Calculated properties

compound & space group & system & functional & remark & result & expt. \\
\hline
LiI·H2O & Pmma & - & r2SCAN+rVV10 & - & calculated energy gap 4.2 eV & - \\
N2YZr & P4/mmm & - & r2SCAN & - & rigidity modulus 155 GPa; Young's modulus E 375 GPa; Poisson's ratio ν 0.21; crystallographic density Dx 6.55 g/cm³; bulk modulus under hydrostatic loading 214 GPa; universal elastic anisotropy (AU) 0.05 & - \\
Ag4Sn4Y3 & Immm & (001) surface, top layer a half-occupied layer of Y, then YSn2 & r2SCAN & - & work function Φ 2.9 eV & - \\
Y3Ru2Zn3 & Cmcm & - & r2SCAN & - & N(EF) 0.57 per eV per atom & - \\
AlP(110) (F-43m)/LiF(100) (Fm-3m) junction & - & - & r2SCAN+rVV10 & - & interfacial work of separation 0.442 J m-2; shortest film–substrate distance 1.82 Å; interfacial dipole energy 2.88 eV & - \\
Cd2H2Mg2O5 & P-3m1 & - & r2SCAN+rVV10 & - & electron eff. mass (ab plane) 0.30 m0; effective mass of electrons along the crystallographic c axis 0.75 m0 & - \\
CsF6HgRh & P312 & - & r2SCAN & - & E_hull 6 meV atom⁻¹; E_coh 3.37 eV per atom; crystallographic density Dx 4.93 g/cm³; E_form (SOC) -2.048 eV per atom & - \\
HfO4Pt & I4_1md & - & HSE06 & - & lowest zone-centre optic mode frequency (negative when imaginary) 94.12 cm^-1 & - \\
Sb2Te & Cmcm & - & r2SCAN+rVV10 & metallic, and in good metals electrons carry most of the heat & Wiedemann-Franz electronic thermal conductivity κel at 300 K in PBEsol with spin-orbit coupling 34 W m⁻¹ K⁻¹; bulk-to-shear modulus ratio 4.42; longitudinal speed of sound 3.29 km/s; speed of sound (transverse waves) 1.37 km/s; Debye velocity 1.55 km/s; Debye temp. 148 K; minimum lattice thermal conductivity 0.35 W m⁻¹ K⁻¹ & - \\
Mg & I4/mmm & - & r2SCAN & - & average volume of magnesium atoms by Bader partitioning 22.5 Å³ & - \\
Ca2O8Pt3 & R-3m & oxygen-site nitrogen, 6c lattice site at (0, 0, 0.1) in reduced coordinates & HSE06 & - & acceptor ionization energy (0/−1) 1.20 eV; (0/−1) thermodynamic transition level below the conduction band edge 1.71 eV & - \\
Sr10N4SeS3 & P1 & - & PBEsol & - & lowest zone-centre optic mode frequency (negative when imaginary) 48.43 cm^-1 & - \\
AsTeTh & P4/nmm & - & r2SCAN+rVV10 & - & rigidity modulus 38.9 GPa; Young's modulus E 101 GPa & - \\
GeS(001) (Pnma)/Lu2WO6(001) (P2/c) heterojunction & - & - & r2SCAN+rVV10 with HSE06 band edges & - & ΔEv (GeS relative to Lu2WO6) 3.11 eV; ΔEc (GeS relative to Lu2WO6) 0.06 eV & - \\
LiNbO3-type lithium tantalate & - & - & r2SCAN & - & magnetic moment per atom 0.0 Bohr magnetons per atom & - \\
alpha-PbO2-type GeO2 & Pbcn & - & r2SCAN & - & rigidity modulus 148 GPa; Young's modulus E 375 GPa; Poisson's ratio ν 0.26; crystallographic density Dx 6.35 g/cm³; bulk modulus under hydrostatic loading 262 GPa; universal elastic anisotropy (AU) 0.09 & bulk modulus = 256 GPa (powder, diamond-anvil X-ray diffraction); GeO2 (amorphous): shear modulus = 18 GPa, Young's modulus = 43 GPa, Poisson's ratio = 0.192; GeO2 (tetragonal, P42/mnm): density = 6.3 g/cm³ \\
Gd2Te3 & Pnma & (100) surface, 17.9 Å film & HISS & - & largest local magnetic moment (spin contribution) 7.082 Bohr magnetons & - \\
HfMgPtZn & F-43m & - & PBEsol & - & lowest zone-centre optic mode frequency (negative when imaginary) 96.66 cm^-1; λ 0.559; 300 K electron mean free path 4.578 nm & - \\
CuGa12Y4 & Im-3m & - & r2SCAN & - & B0 80 GPa & - \\
AlGaO3 & Pna2_1 & evaluated at temperature T = 300 K & r2SCAN & - & a-axis lattice thermal conductivity 3.2 W m⁻¹ K⁻¹; LTC along the b-axis 3.0 W m⁻¹ K⁻¹; lattice thermal conductivity along [001] 2.4 W m⁻¹ K⁻¹ & - \\
Nb6TaV & Cmmm & - & r2SCAN & - & N(EF) 1.22 per eV per atom & - \\
Br2Cu3O4Sr2 & I4/mmm & evaluated at temperature T = 600 K & r2SCAN & - & median mean free path (MFP) of heat-conducting phonons 4.0 nm; median vg (heat carriers) 2.1 km/s; τ_median of heat-conducting phonons 2.2 ps & - \\
Sr3As4(010) (Fdd2)/LiNbO2(0001) (P6_3/mmc) heterojunction & - & - & r2SCAN+rVV10 with HSE06 band edges & - & ΔEv (Sr3As4 relative to LiNbO2) -0.69 eV; ΔEc (Sr3As4 relative to LiNbO2) -1.92 eV & - \\
CuMg4Pd3 & Fmmm & - & HSE12s & - & electronic DOS in a window of about ±0.4 eV centered on the Fermi energy 0.289 states/eV per atom & - \\
ZnHfO3 & R-3 & - & r2SCAN & - & unit-cell parameter a 5.326 Å; lattice constant c 14.02 Å; crystallographic density Dx 8.440 g/cm³; average nearest-neighbor distance ⟨dNN⟩ 2.028 Å & - \\
norsethite barium magnesium carbonate & R-3c & barium-site terbium, defect formation energy minimized over growth conditions & r2SCAN with HSE06 band edges & further charges may be stable & formation energy at the VBM for charge state +1 -1.38 eV; formation energy at the VBM for charge state 0 3.24 eV; formation energy at the VBM for charge state -1 7.95 eV; formation energy at the VBM for charge state -2 13.34 eV; formation energy at the VBM for charge state -3 18.91 eV & - \\
HfO2(001) (P4_2/nmc)/GeO2(100) (P4_2/mnm) junction, lattice match 2 & - & - & r2SCAN+rVV10 & - & shortest film–substrate distance 1.77 Å & - \\
TiV2Mo5 & I4/mmm & - & r2SCAN & - & B0 235 GPa & - \\
AgBiMo4O14 & I4 & - & HSE06 & - & calculated energy gap 4.0 eV & - \\
OSr2Te & P4/nmm & at 6 GPa & HSE06 & - & lowest photon energy hν with α ≥ 10 μm⁻¹ 3.900 eV; optical reflectivity at a wavelength of 589 nm 15.62 %; refractive index at a wavelength of 589 nm 2.307; k at 589 nm 0.000; refractive index at a wavelength of 193 nm 2.426; k at 193 nm 1.198 & - \\
Ag3F6Na3O6W2 & R-3 & - & r2SCAN with spin–orbit coupling & - & VB spin splitting 0.00 meV; spin-splitting parameter α of the valence band 0.00 eV Å; spin-splitting energy ΔE (CB) 0.00 meV; SOC-induced spin-splitting parameter α (conduction band) 0.00 eV Å & - \\
RuAl2 & I4/mmm & Pd substituting for Al, 25% Pd & revM06 & doubtful & net spin magnetic moment per cell 0.037 Bohr magnetons; largest local magnetic moment (spin contribution) 0.029 Bohr magnetons & - \\